First-principles data

## tetragonal Ga2AlNAs2 [I-4m2]
PET-OMat-S (machine-learned potential) results
remark: without LO-TO splitting
top zone-centre optical mode: 446 1/cm

## rhombohedral MnF3 (manganese(III) fluoride) [R-3c]
r2SCAN results
theoretical density: 3.43 g/cm^3
ΔE vs. competing phases: -100 meV per atom
crystal binding energy relative to isolated atoms: 4.31 eV/atom
density of states at the Fermi level: 0.06 per eV per atom
expt.: MnF3 (C2/c): cohesive energy = 4.12 eV per atom (heats of formation); MnF3 (triclinic, distorted rhombohedral, P-1): density = 3.66 g/cm³ (powder, X-ray diffraction)

## niningerite (magnesium sulfide)
PBE results
average volume per atom: 18 Å³ per atom
expt.: volume = 17.61 Å³/atom (diffraction)

## orthorhombic ZnSi2S5 [C222]
r2SCAN results
theoretical density: 2.64 g/cm^3
ΔE vs. competing phases: 32 meV per atom
crystal binding energy relative to isolated atoms: 3.98 eV/atom

## cubic Ca12Pt7 [Im-3]
r2SCAN results
site magnetic moment (max.): 0.04 μB
μ0M: 0.03 T
spin polarization ratio at the Fermi energy (absolute value): 3 %

## tetragonal WCu2Pt [P4/mmm]
r2SCAN results
lowest optical-branch frequency at the BZ center (negative for an imaginary mode): 56.18 1/cm

## orthorhombic Pt2CuB [Cmcm]
r2SCAN results
ΔEf: -0.3 eV/atom

## tetragonal BaO2 [I4/mmm], -2.4% biaxial strain in the (001) plane
r2SCAN results
lowest optical-branch frequency at the BZ center (negative for an imaginary mode): 172.0 1/cm

## trigonal TiSn4S8Se2 [P3m1]
HSE06 results
calculated Eg: 0.8 eV

## tetragonal YTiGa [P4/nmm]
PBEsol results
K0: 80 GPa

## Janus SnSSe, two-dimensional crystal, 1 layer thick
HSE06@PBE results
calculated Eg: 1.6 eV
expt.: SnSSe (alloy, P-3m1): band gap = 1.59 eV (nanostructure, diffuse reflectance)

## trigonal GaCuS2 [P3m1]
LDA results
ΔEf: -0.5 eV/atom

## rhombohedral Zr2Ru3Sb2 [R3m]
r2SCAN results
theoretical density: 9.42 g/cm^3
ΔE vs. competing phases: -129 meV per atom
crystal binding energy relative to isolated atoms: 5.75 eV/atom

## orthorhombic NaO2 (sodium superoxide) [Immm]
r2SCAN+rVV10 results
shear modulus G: 12.9 GPa
Young's modulus (Y): 34.9 GPa

## LiMgPdSn-type VFeCoSi(110) slab, thickness t = 4.0 Å
PBEsol results
DOS near EF (about ±0.2 eV): 0.971 states/eV per atom
spin polarization near the Fermi level: 3.49 %
largest local magnetic moment (spin contribution): 0.400 μB

## Li2V(PO4)F2 [P1], element: Li
r2SCAN+U results
binding energy averaged over all Li atoms in the crystal: 4.22 eV/atom
average voltage for complete lithium deintercalation: 4.22 V
(V_filled − V_empty)/V_empty for Li insertion: 4.5 %
E_hull of the fully Li-depleted phase (that phase excluded from the hull): 86 meV per atom
theoretical specific energy as a cathode material for lithium batteries: 1143 Wh/kg

## YbTe2 [P4/nmm]
r2SCAN+rVV10 results
average volume per atom: 29 Å³ per atom

## LaLuAl2O6 [I-42m]
WC results
hole eff. mass (directional harmonic avg.): 1.069 m0

## trigonal GaAl2P2As [P3m1], (0001) plane strained biaxially by +2%
GFN1-xTB (tight binding) results
average volume per atom: 23 Å³ per atom

## CuPt-ordered InGaAs2
r2SCAN+rVV10 results
magnetization M: 0.0 Bohr magnetons per atom

## monoclinic Bi2Sb2Se3S3 [Cm], two-dimensional crystal, 2-layer-thick film
PBE+D3(BJ) results
cleaving energy: 0.4 J/m2

## orthorhombic ZrZnGa [Cmmm]
PBEsol results
phonon-limited electrical resistivity at 300 K in the lowest-resistivity direction: 16.95 micro-ohm cm
maximum-to-minimum directional resistivity ratio: 2.32
Ziman resistivity ρe-ph at T = 77 K: 4.27 micro-ohm cm
phonon-limited temperature coefficient of resistivity α (300 K): 0.36 % per K
Drude relaxation time at 300 K: 12.9 fs
PBEsol plasma energy: 3.81 eV

## RbLa2CuTeSe3 [Cmcm]
r2SCAN results
theoretical density: 5.24 g/cm^3
ΔE vs. competing phases: 8 meV per atom
crystal binding energy relative to isolated atoms: 4.54 eV/atom

## cubic AsB3N4 [P-43m], keeping the InB3N4 lattice
PBEsol results
DOS near EF (about ±0.2 eV): 0.299 states/eV per atom